{"compound": "GaSb (gallium antimonide)", "method": "r2SCAN+rVV10", "calculated smallest direct band-gap energy E_g,dir [eV]": 0.51, "measured": "band gap = 0.8 eV (80 K, optical absorption edge)"}
{"compound": "SrMn₂N₂ (strontium manganese nitride)", "space_group": "I4/mmm, tetragonal", "method": "r2SCAN meta-GGA", "net magnetization [μB/atom]": 0.00}
{"compound": "BaNiP (barium nickel phosphide)", "space_group": "P6₃/mmc, hexagonal", "method": "r2SCAN meta-GGA", "B_0 [GPa]": 74}
{"compound": "intermetallic LaPt₂Al₂", "space_group": "I4/mmm, tetragonal", "method": "r2SCAN meta-GGA", "formation energy per atom [eV per atom]": -1.21}
{"compound": "Na₄CaP₂ (sodium calcium phosphide)", "space_group": "R-3m, rhombohedral", "method": "HSE06 hybrid DFT", "calculated E_gap [eV]": 1.59}
{"compound": "intermetallic Zr₄Ni₃CuPb₄", "space_group": "P-43m, cubic", "method": "linear response in r2SCAN", "e-ph coupling parameter λ from the r²SCAN meta-GGA": 0.19}
{"compound": "Ba₂SrSi₃O₉", "space_group": "P6₃/m, hexagonal", "method": "r2SCAN meta-GGA", "density ρ [g/cm^3]": 4.11, "signed distance to the hull of all other phases (positive above) [meV per atom]": 62, "crystal binding energy relative to isolated atoms [eV per atom]": 6.22}
{"compound": "GaSe grown in a hydrogen ambient (10^−2.5 bar, 900 °C, anion share 0.9) with Cd at a doping level of 10^17 cm⁻³", "method": "VASP (PBEsol with hybrid band edges)", "remark": "in holes, at the solubility limit", "common logarithm of the doping limit per cubic centimetre": 16.45}
{"compound": "GeSiC₂", "space_group": "P-4m2, tetragonal", "method": "AM05", "V/N [Å^3/atom]": 11.1}
{"compound": "Ba₃B₆O₁₁F₂", "space_group": "P2₁, monoclinic", "method": "HSE06 hybrid DFT", "calculated E_gap [eV]": 7.08}
{"compound": "RbCl₃ (rubidium chloride)", "space_group": "P2₁2₁2₁, orthorhombic", "method": "r2SCAN+rVV10", "density ρ [g/cm^3]": 2.71, "signed distance to the hull of all other phases (positive above) [meV per atom]": 12, "crystal binding energy relative to isolated atoms [eV per atom]": 2.48}
{"compound": "TlNiCl₃ (thallium nickel chloride)", "space_group": "P6₃/mmc, hexagonal", "method": "r2SCAN meta-GGA", "density ρ [g/cm^3]": 5.13, "signed distance to the hull of all other phases (positive above) [meV per atom]": -16, "crystal binding energy relative to isolated atoms [eV per atom]": 3.26}